Computed values

G0W0 from r2SCAN predicts that ZnIr$_2$S$_4$ (Fd$\bar{3}$m) (start: r²SCAN) has a least direct gap by G0W0 from r2SCAN of 1.83 eV and an excess of the least direct gap over the band gap by G0W0 from r2SCAN of 0.02 eV.
r2SCANh predicts that CsInSe$_2$ (I$\bar{4}$2d) has a net moment of 0.00 μB per atom.
WC gives TiF$_2$ (Fm$\bar{3}$m) a calculated band gap of 0.29 eV.
HSEsol gives NaCuGa$_2$Te$_4$ (I$\bar{4}$) a net moment of 0.00 μB per atom.
vdW-DF-cx predicts that CsCl-type RuGa has a volume of 13.4 Å³ per atom. In the lab, it shows a volume of 13.64 Å³/atom (diffraction).
PBE+D3(BJ)+SOC predicts that cubic perovskite CsCaBr$_3$ has a mean electron mass of 0.33 electron masses.
HSEsol predicts that rocksalt BaTe (Fm$\bar{3}$m) (+1.5% strain applied along the [110] axis) has a calculated smallest direct gap of 2.565 eV.
PBEsol with the coupling to phonons predicts that B19 MoIr has a Sommerfeld coefficient γ of 4.62 mJ/(mol K²).
PBEsol gives the (10$\bar{1}$0) surface of Cd$_2$SSe (P6$_3$mc) (film thickness 11.0 Å) a surface ionization energy of 5.61 eV.
r2SCAN+U+rVV10 gives VRe$_2$O$_9$ (Cmc2$_1$) an energy of formation of -1.90 eV per atom.
MACE-MPA-0 (machine-learned potential) gives Ta$_2$V$_2$CN$_3$ (C2/m) a lowest optical phonon at the zone centre (negative if imaginary) of 99.80 cm⁻¹.
PBE predicts that Mg$_3$TeO$_6$ (R$\bar{3}$) has a density of 4.30 g/cm³, an energy above competing phases of -89 meV/atom and a cohesive energy of 4.66 eV/atom. As measured, it has a density of 4.47 g/cm³ (rhombohedral Mg3TeO6 type, X-ray density).
r²SCAN gives Sr$_2$Re$_3$O$_{12}$I (P$\bar{1}$) (spin-unpolarized) an energy of formation of -2.17 eV per atom.
PET-OMat-S+D3(BJ) (machine-learned potential) predicts that YScGa$_2$N$_4$ (P4mm) has an energy of formation of -1.03 eV per atom.
r²SCAN gives Cd$_2$B$_2$O$_5$ (Pc) a density of 5.31 g/cm³, an energy above competing phases of 6 meV/atom and a cohesive energy of 5.24 eV/atom.
r²SCAN gives Ba4Sn3SiO12 (Im-3m) a calculated band gap of 1.28 eV.
PBE predicts that PrFe$_4$B$_4$ (P4$_2$/n) (remark: 4f moments left out) has a largest atomic moment of 0.17 μB, a magnetisation of 0.08 T, a size of the spin polarisation at Fermi level of 56 % and a lead of parallel spins over the best other order of 1 meV per magnetic atom.
PBEsol predicts that TaMo$_2$Pt (P4$_2$/mmc) has a lowest optical phonon at the zone centre (negative if imaginary) of 38.87 cm⁻¹.
LDA predicts that brucite MgH$_2$O$_2$ (P$\bar{3}$m1) (under biaxial strain of +2% in the (0001) plane) has a volume of 7.6 Å³ per atom. As measured, unstrained MgH2O2 (P-3m1) has a volume of 8.20 Å³/atom (diffraction).
PET-OMAD-S (machine-learned potential) predicts that Na$_2$BrCl (P4/mmm) has a volume of 24.2 Å³ per atom.
r2SCANh gives Ra2HgWO6 (I4/m) an energy of formation of -2.33 eV per atom.
r2SCAN+rVV10 gives LaMnSbO (P4/nmm) a density of 6.47 g/cm³, an energy above competing phases of -110 meV/atom and a cohesive energy of 5.38 eV/atom.
rev-vdW-DF2 gives a 2D sheet of Ge$_2$SSe (P2$_1$/m) (layer number N = 1) a cleavage energy of 0.51 J/m².
r²SCAN gives MgAlPS (Pmc2$_1$) a volume of 21.6 Å³ per atom.